Task: estimate the r²SCAN result for a H interstitial defect in CoNi<sub>7</sub>Si<sub>8</sub> [P-1, no. 2].
Answer: binding energy of one added H atom -0.79 eV, volume that one added H atom takes up 2.7 Å³ and change of the cell's net moment with one H atom added 0.00 μB

Q: What does r2SCAN+rVV10 give for MgCdZn2S4 [I-4]?
A: The volume is 21 Å³/atom.

Q: What does GGA-PBEsol give for molybdenum mononitride [P6<sub>3</sub>/mmc, no. 194] (-1.2% biaxial strain parallel to (10-10))?
A: The volume is 10 Å³/atom.
As measured, unstrained MoN (P63mc) has a volume of 10.01 Å³/atom (diffraction).

Task: estimate the r2SCAN+rVV10 result for KIr2Sb2 [P4/nmm].
Answer: volume 22 Å³/atom

Task: estimate the r²SCAN result for Ac<sub>2</sub>PtZn<sub>3</sub> [Pmm2, no. 25].
Answer: colour CIELAB (L*) 86, colour CIELAB (a*) -5, colour CIELAB (b*) 24 and colour CIELAB (C*) 24

Q: What does r²SCAN give for Mg<sub>2</sub>Cd<sub>2</sub>STe<sub>3</sub> [Cm, no. 8] (-3.6% biaxial strain parallel to (001))?
A: The volume is 31 Å³/atom.

Task: estimate the r2SCAN+rVV10 result for non-crystalline IGZO (Zn:Ga:In = 38:35:27) (remark: a learned potential made the glass; this method failed its lab check; its conductivities tend to be low).
Answer: Allen-Feldman thermal conductivity at 300 K 0.772 W/(m K) and thermal diffusivity at 300 K 0.299 mm²/s

Q: What does r2SCAN+rVV10 give for FeOTe [Pmma, no. 51]?
A: The shear modulus is 51.3 GPa, the Young's modulus is 132 GPa, the Poisson ratio is 0.28, the density is 6.60 g/cm³, the hydrostatic bulk modulus is 84.8 GPa and the universal anisotropy index is 2.8.